DFT results

revTPSS predicts that ZrTe (space group Fm3̄m) (remark: doubtful) has a mean Fermi velocity of 5.545 10⁵ m/s.
DFT-r2SCAN gives B2 AlCo (space group Pm3̄m) (uniaxial strain ε = +1% along [001]) (remark: doubtful) a mean Fermi velocity of 2.912 10⁵ m/s.
DFT-r2SCAN predicts that L12 Al₃Ti (space group Pm3̄m) (remark: doubtful) has a mean Fermi velocity of 5.325 10⁵ m/s.
DFT-PBEsol predicts that Cu3Au-type Cu₃Pd (+1.6% biaxial (001) strain at constant perpendicular cell length) (remark: doubtful) has a mean Fermi velocity of 6.835 10⁵ m/s.
DFT-PBEsol predicts that L12 Ni₃Si has a mean Fermi velocity of 1.681 10⁵ m/s, a Drude plasma energy (mean over directions) of 1.836 eV and a resistivity times mean free path, ρλ (mean over directions) of 24.49 10⁻¹⁶ Ω m².
DFT-PBE predicts that AgAl₃ (space group P4/mmm) (remark: doubtful) has a mean Fermi velocity of 9.419 10⁵ m/s.
DFT (LDA) gives CrB-type CaSi (space group Cmcm) (8 GPa) (remark: doubtful) a mean Fermi velocity of 3.382 10⁵ m/s.
DFT-PBEsol predicts that CsCl-type AlIr has a mean Fermi velocity of 3.947 10⁵ m/s, a Drude plasma energy (mean over directions) of 4.354 eV and a resistivity times mean free path, ρλ (mean over directions) of 23.29 10⁻¹⁶ Ω m².
PW91 predicts that Cu₂CoTi (space group P4mm) has a mean Fermi velocity of 2.813 10⁵ m/s.
AM05 predicts that TiOs (space group Pm-3m) (on the lattice of HfOs) (remark: doubtful) has a mean Fermi velocity of 5.132 10⁵ m/s.
In the lab, Ca (Fm-3m) at ambient pressure shows a shear modulus of 7.38 GPa, a Young's modulus of 19.61 GPa (sublimed calcium, Martens mirror extensometer), a C11 of 27 GPa, a C12 of 16 GPa (single crystal) and a C44 of 16.3 GPa (inelastic neutron scattering). DFT-PBEsol predicts that fcc Ca (space group Fm3̄m) (3 GPa) has a mean Fermi velocity of 3.014 10⁵ m/s, a shear modulus (Hill average) of 8.22 GPa, a Young's modulus (Hill average) of 22.31 GPa, an elastic constant C11 of 30.66 GPa, an elastic constant C12 of 23.93 GPa and an elastic constant C44 of 14.70 GPa.
DFT-PBEsol gives L21 AlRu₂Ti a mean Fermi velocity of 3.391 10⁵ m/s, a shear modulus (Hill average) of 100.7 GPa, a Young's modulus (Hill average) of 263.5 GPa, an elastic constant C11 of 360.2 GPa, an elastic constant C12 of 163.2 GPa and an elastic constant C44 of 102.3 GPa.